Computed values

Formula & Space group & System & Functional & Remark & Result & experiment \\
\hline
NiAuS2 & P6_3/mmc, No. 194 & - & DFT-r2SCAN & - & ρλ along the worst axis 236 ×10⁻¹⁶ Ω m² & - \\
CaMgAu6 & P4/mmm, No. 123 & - & DFT-r2SCAN & - & mean Bader charge on calcium atoms 1.42 e; mean Bader charge on magnesium atoms 1.65 e; mean Bader charge on gold atoms -0.51 e & - \\
VCoRhPt & Pmmm, No. 47 & - & DFT-r2SCAN & - & net spin moment 0.2 Bohr magnetons per atom & - \\
KAu4Sn2 & I-4c2, No. 120 & - & DFT-r2SCAN & - & density of electronic states at εF 0.30 per eV per atom & - \\
C9H10Cl2CuN2 & P-1, No. 2 & - & r2SCAN+rVV10 & - & theoretical minimum direct band gap 1.39 eV & - \\
EuPt2Si2 & I4/mmm, No. 139 & - & DFT-r2SCAN & - & formation energy from the elements -1.0 eV/atom & - \\
GaN & R3m, No. 160 & biaxially strained by +1.6% in the (0001) plane, cell otherwise fixed & DFT-r2SCAN & - & frequency of the lowest Γ-point optical mode (negative values denote imaginary frequencies) 90.91 cm⁻¹; mean electronic dielectric constant ε∞ 5.639; static refractive index n(0) averaged over directions 2.375 & unstrained GaN (wurtzite, P63mc): electronic permittivity 5.35 (high-frequency), refractive index 2.4 (at 555 nm, 300 K) \\
RbCeS2Cl & P2_1/m, No. 11 & - & r2SCAN+rVV10 & - & n-type DOS effective mass 31 m₀; effective conduction band density of states (300 K) 4.3e+21 cm^-3; energy separation to the next conduction band 0.00 eV; hole mass 3.0 m₀; mh* (DOS) 4.1 m₀; VB effective density of states at room temperature 2.1e+20 cm^-3 & - \\
Sr3Rh2P & R-3c, No. 167 & - & DFT-r2SCAN & - & Re(ε) at 633 nm 5.8; imaginary part of the dielectric function at 633 nm 6.1 & - \\
CaCuGe2O6 & C2/c, No. 15 & - & r2SCAN+U & - & theoretical band-gap energy 2.1 eV & - \\
D022 TaPd3 & I4/mmm & +0.8% uniaxial strain along [100] & DFT-r2SCAN & - & lattice parameter c 7.999 Å; D_calc 13.59 g/cc; average nearest-neighbor distance ⟨dNN⟩ 2.764 Å; smallest first-neighbour distance of tantalum 2.764 Å; d_max from Ta to its first coordination shell 2.808 Å; strain averaged over the two transverse directions -0.306 % & unstrained TaPd3 (I4/mmm): a = 3.88, c = 7.978 Å (diffraction) \\
LuV0.5Ni0.5O3 & Pnma, No. 62 & random substitutional alloy & DFT-HSE06 & - & theoretical band-gap energy 2.0 eV & - \\
LiY5Se8 & F-43m, No. 216 & - & r2SCAN+rVV10 & - & hull distance 66 meV atom⁻¹; cohesive energy 5.27 eV/atom; D_calc 4.46 g/cc & - \\
ordered Ba0.25Ca0.75NiS2O8 & C2, No. 5 & - & r2SCAN+U & - & B0 68 GPa & - \\
P-4m2 Ga2AsP(100) [zincblende (110)] on F-43m AlAs(110) & - & - & DFT-HSE06 & not checked against measurements & valence band discontinuity ΔEv (positive if higher in the film) 0.32 eV; conduction band discontinuity ΔEc (positive if higher in the film) 0.11 eV & - \\
Ba2La2NiTe2O12 & R-3 & (01-12) surface, ending in LaO over O & r2SCAN+U & - & occupied surface-state level above the bulk VBM 0.63 eV; surface LUMO depth below the bulk conduction band minimum 0.30 eV; average surface stress (fxx + fyy)/2 (positive in tension) 0.4 N/m & - \\